First-principles data

Sr2ZnNpS5 (space group Cmc2_1) by r2SCAN meta-GGA -> principal component of the electric field gradient at the zinc site 6.49 ×10²¹ V/m², EFG asymmetry parameter η at the Zn site 0.62, Zn NQCC (absolute value) 19.1 MHz, Zn NQR frequency ν_NQR (highest line) 5.39 MHz
ScPd4Sb (space group C2/m) by r2SCAN meta-GGA -> Fermi-level density of states 0.37 per eV per atom
LaOCl on MoTe2 by r²SCAN+rVV10 with HSE06 band edges (remark: this method failed a lab check: barrier for holes) -> valence band offset (MoTe2 relative to LaOCl) 3.01 eV
Ti3Co3Ge2Si (space group P-62m) by DFT (PBEsol) -> formation energy from the elements -0.75 eV/atom
BaPt(PO4)2 (space group C2/m) by r2SCAN meta-GGA -> E above hull 0.0 meV/atom, atomisation energy per atom 5.32 eV/atom, mass density 5.34 g cm⁻³, formation energy E_f calculated with spin–orbit coupling (SOC) -2.230 eV/atom
sinoite (Si2N2O), nitrogen on the oxygen site adjacent to substitutional carbon on the nitrogen site by PBE0 -> E_bind (C_N^{+} + N_O^{+} ⇌ (C_N–N_O)^{2+}, positive = bound) 0.88 eV, E_bind (C_N^{0} + N_O^{+} ⇌ (C_N–N_O)^{+}, positive = bound) 0.78 eV, E_bind (C_N^{0} + N_O^{0} ⇌ (C_N–N_O)^{0}, positive = bound) 0.22 eV, E_bind (C_N^{0} + N_O^{-} ⇌ (C_N–N_O)^{-}, positive = bound) 0.09 eV, E_bind (C_N^{-} + N_O^{-} ⇌ (C_N–N_O)^{2-}, positive = bound) -0.66 eV
Y2IrSi (space group Amm2), 193Ir Mössbauer spectrum by r2SCAN meta-GGA -> chemical isomer shift of Ir relative to iridium metal 1.68 mm/s
CrSbS3 (space group Pnma) by mBEEF -> max. atomic spin moment ms 3.089 μB; vs measured: ordered moment 2.37 μB (for Cr, neutron powder diffraction)
Be3MgS3Se (space group P3m1) by SevenNet-0+D3(BJ) (machine-learned potential) -> wavenumber of the lowest-lying optical phonon at the Brillouin zone centre (negative if imaginary) 71.83 cm⁻¹
Nb3W2Mo4 (space group I4/mmm) by r2SCAN meta-GGA -> volume 16.4 Å^3/atom
KPuVCl6 (space group P-31c) by r²SCAN+U+rVV10 -> E above hull 53 meV/atom, mass density 3.47 g cm⁻³, formation energy E_f calculated with spin–orbit coupling (SOC) -2.077 eV/atom
Na2HgO2 (space group I4/mmm), interstitial O, in the growth that favours it most by r²SCAN with HSE06 band edges -> formation energy in the +1 charge state with the Fermi level at the valence band maximum 2.45 eV, formation energy in the 0 charge state with the Fermi level at the valence band maximum 2.25 eV, formation energy in the -1 charge state with the Fermi level at the valence band maximum 3.63 eV, formation energy in the -2 charge state with the Fermi level at the valence band maximum 5.93 eV